Within r2SCAN+rVV10 with HSE06 band edges, S on Se's site in As2SeS2 (P21/c) (in the growth that favours it most) is found to have a formation energy with Fermi level at valence band top (charge +2) of 0.39 eV and a formation energy with Fermi level at valence band top (charge 0) of 0.05 eV.

Within HSE06, a vanadium atom occupying a Ti lattice site in titanium tin oxide (TiSnO3) (P21/m) is found to have a transition level above valence band (+1/0) of 0.60 eV, a transition level below conduction band (+1/0) of 2.49 eV, a transition level above valence band (0/-1) of 1.77 eV, a transition level below conduction band (0/-1) of 1.32 eV, a transition level above valence band (-1/-2) of 2.69 eV and a transition level below conduction band (-1/-2) of 0.40 eV.

Na3BaSr2As2P (Amm2) was studied in r2SCAN+rVV10, where its nearest neighbours (Na–P) equals 2.91 Å, its nearest neighbours (Na–As) equals 2.99 Å, its nearest neighbours (Sr–P) equals 3.18 Å and its nearest neighbours (Ba–P) equals 3.28 Å.

Within Stillinger-Weber (force field), HgZnSeTe (Pmn21) is found to have a bulk modulus of 57 GPa.

Within r2SCAN, Zn2InSbO6 (R3) (at 300 K) is found to have a frequency below which heat is carried (50%) of 60 cm-1 and a frequency below which heat is carried (90%) of 173 cm-1.

Within HSE06 + spin-orbit coupling, hole-type charge carriers in La4N2Te2Se (C2/m) is found to have a highest power factor over relaxation time (with a coefficient of at least 100 microvolt per K, 300 K) of 6.7 ×10¹⁰ W/(m K² s).

Within r2SCAN+SOC, Y3ScPt4Ag4 (Cm) (+3.6% uniaxial strain along [100], other dimensions held) is found to have a density of states within about 0.4 eV of the Fermi level of 0.449 states/eV per atom.

YSc3Te2 (C2/m) was studied in r2SCAN+rVV10, where its net spin moment (with spin-orbit coupling) equals 1.12 μB per formula unit.

Within r2SCAN, NaCa3SbO6 (R-3c) is found to have an energy above hull of 0.0 meV/atom, a cohesive energy of 5.06 eV/atom, a density of 4.20 g/cm³ and a formation energy with spin-orbit coupling of -2.607 eV/atom.

W4Mo5 intermetallic (I4/mmm) was studied in r2SCAN, where its mean interband ε2 from 800 to 2500 nm equals 21.

Within r2SCAN, CuAu-type NiPt is found to have a magnetic moment of 0.61 μB per atom. As measured, NiPt (disordered, Fm-3m) has a saturation moment per atom of 0.25 μB (disordered, vibrating sample magnetometer).

Ni3AgCuIn3 (Pmm2) (on the lattice of Ni3AgCuAl3) was studied in LDA, where its density of states within about 0.2 eV of the Fermi level equals 0.426 states/eV per atom.

zirconium tin oxide (ZrSnO4) (I-4m2) was studied in r2SCAN, where its gap slope with pressure equals 42.0 meV/GPa, its computed gap slope with log volume equals -7.46 eV, its computed least direct gap slope with log volume equals -9.39 eV and its hydrostatic bulk modulus equals 177 GPa.

Within r2SCAN, Sr2Zn2Sn3 intermetallic (Cmcm) is found to have a volume of 26.9 Å³ per atom.

Within r2SCAN+rVV10, cesium silver sulfide (CsAgS) (Cmcm) is found to have a mean Bader charge (Cs) of 0.78 e, a mean Bader charge (Ag) of 0.18 e and a mean Bader charge (S) of -0.97 e.

rubidium scandium chloride (Rb3Sc2Cl9) (R-3c) was studied in r2SCAN+rVV10, where its formation energy equals -2.50 eV per atom.

Heusler Ru2TiAl (Fm-3m) was studied in r2SCAN, where its mean Bader basin volume (Ru) equals 20.4 Å³, its mean Bader basin volume (Ti) equals 8.8 Å³ and its mean Bader basin volume (Al) equals 5.8 Å³.

The (110) surface of NdCuTe2 (P21/c) was studied in r2SCAN+rVV10, where its surface energy equals 0.59 J/m².

AgBi2Se3Cl (P21/m) was studied in r2SCAN+rVV10, where its hole mass (at 21° from [101]) equals 0.50 m_e, its hole mass (at 2° from [10−1]) equals 0.54 m_e and its hole mass (along b) equals 0.61 m_e.

Within vdW-DF2, distorted-rutile niobium(IV) oxide (I41/a) is found to have a volume of 12.6 Å³ per atom. Measurements on NbO2 (I41/a) find a volume of 11.59 Å³/atom (diffraction).

Within PBEsol, FeCo3Al2 intermetallic (P4/mmm) (uniaxially strained by +0.5% along [001]) is found to have a mean transverse strain of -0.166 %.

Within r2SCAN, strontium germanide (SrGe5) (Imma) is found to have a plasma frequency of 5.15 eV, a rms Fermi velocity of 9.67 ×10⁵ m/s, a resistivity times mean free path of 19.2 ×10⁻¹⁶ Ω m², a lowest plasma frequency of 2.17 eV, a highest plasma frequency of 7.83 eV and a resistivity times mean free path along best axis of 8.74 ×10⁻¹⁶ Ω m².

Within r2SCAN + spin-orbit coupling, CeHCl5 (C2/c) is found to have a valence spin splitting of 0.00 meV, a valence spin splitting coefficient α of 0.00 eV Å, a conduction spin splitting of 0.00 meV and a conduction spin splitting coefficient α of 0.00 eV Å.

Within r2SCAN, Nb3V intermetallic (Cmcm) (uniaxially strained by -2% along [001]) is found to have a density of states within about 0.2 eV of the Fermi level of 1.472 states/eV per atom, an energy relative to the unstrained cell of 3.208 meV/atom and a uniaxial stress, positive in tension of -2.757 GPa.